Experimental results

- Ba2Eu2ZnPtO8 (Pnma, 56 atoms per cell, diffraction): unit-cell volume (measured) 801.7 Å³